| compound | symmetry | system | theory | result | experimental value |
|---|---|---|---|---|---|
| 2H-cuprous chromite | - | - | r²SCAN | maximum atomic magnetic moment μ$_{max}$ 2.41 μ_B; saturation magnetic polarisation J$_{s}$ 0.00 T; energetic preference for ferromagnetism over the lowest-lying alternative ordering -17 meV per magnetic atom | CuCrO2 (R-3m): ordered moment 2.8 μB (single crystal, for Cr, 5 K, neutron diffraction) |
| Rh$_{5}$W$_{3}$ | Amm2 | at 1.5 GPa | GGA-PBEsol | average volume per atom 14.1 Å³/atom | - |
| Sc$_{5}$Si$_{3}$(10$\bar{1}$1) on TaAs(101), coincidence cell 2 | - | - | r²SCAN+rVV10 | work of separation W$_{sep}$ 2.70 J/m^2; smallest cross-interface atomic separation 2.38 Å; contact potential difference -0.965 eV | - |
| Cs2LiCdBr5 | Cmc21 | - | HSE | calculated smallest valence-to-conduction band separation at the same k-point 4.13 eV; bandgap calculated with spin–orbit coupling (SOC) 4.04 eV | - |
| Hf2Mn | P-3m1 | - | r²SCAN | Drude plasma frequency 1.55 eV; RMS Fermi velocity 2.28 ×10⁵ m/s; ρ$_{0λ}$ product 51.2 ×10⁻¹⁶ Ω m²; ħω_p,min 1.42 eV; maximum plasma frequency 1.61 eV; resistivity–mean free path product along the best axis 47.4 ×10⁻¹⁶ Ω m² | - |
| Mg4RhPt2Au | R-3m | - | r²SCAN | average volume per atom 15.7 Å³/atom | - |
| La3IrCd3 | Fd-3m | - | r²SCAN | B$_{0}$ 57 GPa | - |
| Fe3Ni3Al2 | Pmmm | - | HSE | calculated energy gap 0.00 eV | - |